Measurements on Na6W6Se2O25 (C2, Z = 4, 298 K, diffraction) yield a volume of the conventional unit cell of 2046 Å³.
Measurements on Al2Y (Cu2Mg type, Fd-3m, 24 atoms per cell) yield a volume of the conventional unit cell of 485.8 Å³.
Measurements on Al3Yb (ordered Cu3Au type, Pm-3m, Z = 1) yield a volume of the conventional unit cell of 74.28 Å³.
By experiment, one obtains for Mn3P4H12N2O16 (P21/c, 74 atoms per cell, 293 K, diffraction) a volume of the conventional unit cell of 738.1 Å³.
Measurements on HoNiO3 (Pnma, 20 atoms per cell, diffraction) yield a volume of the conventional unit cell of 212 Å³.
Measurements on Ca2Mg5Si8H2O24 (C2/m, 82 atoms per cell, diffraction) yield a volume of the conventional unit cell of 905.4 Å³.
Measurements on YC2 (CaC2 type, I4/mmm, 6 atoms per cell) yield a volume of the conventional unit cell of 82.74 Å³.
Measurements on BaSnHg (P63/mmc, 6 atoms per cell, diffraction) yield a volume of the conventional unit cell of 199 Å³.
By experiment, one obtains for La2Ga12Ni (P4/nbm, Z = 2, 298 K, diffraction) a volume of the conventional unit cell of 573.4 Å³.
By experiment, one obtains for BaSnO3 (cubic, Pm-3m, 5 atoms per cell) a volume of the conventional unit cell of 69.43 Å³.
Measurements on CsCSN (Pnma, 16 atoms per cell, diffraction) yield a volume of the conventional unit cell of 420.9 Å³.
By experiment, one obtains for NaSm3GeS7 (hexagonal, P63, 24 atoms per cell, single crystal, 100 K) a volume of the conventional unit cell of 496.1 Å³.